First-principles data

DFT (PBEsol) gives ScGaN2 [P3m1] (remark: doubtful) a lattice thermal conductivity in the c direction at 300 K of 37.30 W m⁻¹ K⁻¹.

DFT (PBEsol) gives β-BiKS$_{2}$ (remark: doubtful) a lattice thermal conductivity in the c direction at 300 K of 1.387 W m⁻¹ K⁻¹.

DFT (PBEsol) gives O3-type CoNaO$_{2}$ (remark: doubtful) a lattice thermal conductivity in the c direction at 300 K of 13.00 W m⁻¹ K⁻¹. When it is measured, the thermal conductivity is 37 W/(m K) (in the basal plane, 300 K).